First-principles data

At the r2SCAN+rVV10 level, MnMoSe4 (space group P-6m2) shows a bulk modulus B0 of 42 GPa.
At the r2SCAN meta-GGA level, Cr3GeLi3O8 (space group R-3m) shows an avg. spin mag. moment per Cr (own + induced) of 2.93 μB.
According to r2SCAN+rVV10, C14H10ClN3O3S (space group P-1) has a computed band-gap energy of 2.08 eV.
At the PET-OMat-S (machine-learned potential) level, Al3Co2Ni3 (space group Pm) shows a cell volume per atom of 11.8 Å^3/atom.
At the r2SCAN shifted to the HSE06 gap level, F8Na2Np (space group I4/mmm) shows a n∞ of 1.60, a high-frequency dielectric constant of 2.58, a refractive index n (λ = 589 nm) of 1.64, a double refraction at long wavelengths of 0.042, a birefringence at 589 nm of 0.049 and a Vd of 27.
At the GGA-PBEsol level, IrMo3Nb3Ru (space group Pmm2) (remark: doubtful) shows a total EPC strength λ of 1.337 and a mean free path le of conduction electrons at room temperature of 1.355 nm.
According to HSE06 with spin–orbit coupling, p-type conduction in AsCdGaS (space group R3m) has a maximum PF/τ at room temperature with a Seebeck coefficient of at least 100 μV/K in magnitude of 3.8 ×10¹⁰ W/(m K² s).
At the r2SCAN meta-GGA level, Sn3Pb5 (space group P-43m) shows a wavenumber of the lowest-lying optical phonon at the Brillouin zone centre (negative if imaginary) of 11.46 1/cm.
At the r2SCAN with HSE06's shift level, a-Te-S-Si (32 at.% S and 29 at.% Si, balance Te) (remark: a learned potential made the glass) shows a n(1550 nm) of 2.429.
According to r2SCAN meta-GGA, CuNaSr (space group Cmcm) has an αV/3 at room temperature (r2SCAN, full QHA) of 36.5 10⁻⁶/K, a lowest linear thermal expansion coefficient in any direction at room temperature (r2SCAN) of 12.5 10⁻⁶/K and a maximum coefficient of linear thermal expansion in any direction at room temperature (r2SCAN) of 61.9 10⁻⁶/K.
According to r2SCAN meta-GGA, alpha-NaFeO2-type HfN2Sr has a length of lattice vector a of 3.336 Å, a unit-cell edge length c of 17.71 Å, a mass density of 8.585 g/cm³, a mean nearest-neighbour (NN) spacing of 2.345 Å, a min. Sr–1NN distance of 2.627 Å and a maximum distance from Sr to its first-shell neighbors of 2.627 Å. When it is measured, a = 3.345, c = 17.678 Å (powder X-ray diffraction).
According to AM05, ordered LiTa0.5Nb0.5O3 (space group Amm2) has a wavenumber of the lowest-lying optical phonon at the Brillouin zone centre (negative if imaginary) of 71.61 1/cm.
According to PET-OMat-S (machine-learned potential), ordered Al0.25In0.75P0.75Sb0.25 (space group Pm) has a cell volume per atom of 27.1 Å^3/atom.
According to HSE06 hybrid DFT, AgO7ScV2 (space group C2) (-2.4% strain applied along the [100] axis) has a computed band-gap energy of 3.39 eV.
According to HSE06 hybrid DFT, S-site Ge in 1T-S2Ti (space group P-3m1) (1 out of 18) has a computed gap between the highest occupied and lowest unoccupied levels of 0.000 eV.
According to r2SCAN meta-GGA, Ti2Pd3In (space group P-3m1) has a position of the reflectivity dip of 480 nm and a reflectance at the dip of 40 %.
At the r2SCAN+rVV10 level, amorphous zinc gallium oxide (Zn0.52Ga0.48O1.24) (remark: a learned potential made the glass) shows a ρ of 5.26 g/cm³.
At the r2SCAN meta-GGA level, CoIr2 (space group P-3m1) shows an interband contribution to ε2 at 0.5 eV of 157, an interband contribution to ε2 at 0.75 eV of 125, an interband contribution to ε2 at 1 eV of 78, an interband contribution to ε2 at 1.25 eV of 58, an interband contribution to ε2 at 1.5 eV of 52 and an interband contribution to ε2 at 2 eV of 27.
At the AM05 level, LiPtSiY (space group F-43m) shows an enthalpy of formation of -0.84 eV atom⁻¹.
According to r2SCAN meta-GGA, Pt2AgGa (space group P4/mmm) has a closest Pt–Ga contact distance of 2.60 Å and a shortest Ag–Ag distance of 2.89 Å.
At the r2SCAN meta-GGA level, a neutral Si vacancy in SiC (space group P21) (Si-rich) shows a defect formation enthalpy ΔHf of 6.27 eV.
At the r2SCAN+rVV10 level, the Ni2TaTe3 (20-1) surface (space group P21/m) (Te-terminated, with Te, Ni, TaTe and Ni beneath) shows an outward relaxation of surface Te atoms relative to the slab center of -0.09 Å.
According to r2SCAN with spin–orbit coupling, electrons in Ga2Al2As2O9 (space group Pbam) has a S (300 K, doping 1e+18 cm⁻³) of -472 μV K⁻¹, a S (300 K, doping 1e+19 cm⁻³) of -277 μV K⁻¹, a S (300 K, doping 1e+20 cm⁻³) of -108 μV K⁻¹ and a S (300 K, doping 1e+21 cm⁻³) of -24 μV K⁻¹.
According to GGA-PBEsol, ordered Mg0.5Zn0.5Sr (space group P4/mmm) has a wavenumber of the lowest-lying optical phonon at the Brillouin zone centre (negative if imaginary) of 79.64 1/cm, a phonon-induced electrical resistivity parallel to the basal plane at room temperature of 27.90 micro-ohm cm, an e-ph resistivity at room temperature (I ∥ c) of 36.22 micro-ohm cm, a total EPC strength λ of 0.351 and a mean free path le of conduction electrons at room temperature of 6.471 nm.
According to G0W0 with spin-orbit coupling, gasparite-(La) (AsLaO4) has a computed band-gap energy of 7.32 eV.
According to HISS, the Co2CuPt2 (010) surface (space group Imm2) (thickness t = 5.4 Å) has a computed band-gap energy of 0.00 eV.
According to r2SCAN meta-GGA, MoCr3Rh4 (space group I4/mmm) has an unscreened plasma frequency of 4.32 eV, an rms Fermi velocity ⟨v_F²⟩^(1/2) of 3.41 ×10⁵ m/s, a ρλ of 10.2 ×10⁻¹⁶ Ω m², a smallest intraband plasma frequency of 3.64 eV, a maximum Drude plasma frequency of 4.63 eV and a product of resistivity and electron mean free path along the most favourable axis of 8.81 ×10⁻¹⁶ Ω m².
According to r2SCAN+rVV10, NaB6C6N12H30I (space group R-3) has an effective mass of electrons in the (001) plane of 2.0 m₀ and a me* along c of 0.97 m₀.
At the PET-OMat-S (machine-learned potential) level, BMoW (space group P4/mbm) shows a cell volume per atom of 12.3 Å^3/atom.
At the MACE-MPA-0 (machine-learned potential) level, GeIn2O7Si (space group Imma) (remark: doubtful: the cell and its end members may not have kept one structure) shows a formation energy referenced to the Fd-3m phases of In2Si2O7 and In2Ge2O7 of -3.127 meV/atom.
According to PBEsol+SOC, Ga-site Au in wurtzite GaN (Au doping level: 5.56%) has a total magnetization of the cell of 1.928 μB, a maximum spin magnetic moment on a single atom of 0.519 μB and a maximum on-site orbital magnetic moment (absolute value) of 0.139 μB.
At the TM level, BaAuN (space group C2/c) (remark: doubtful: it includes the strain energy of another functional's geometry) shows an enthalpy of formation of -0.32 eV atom⁻¹.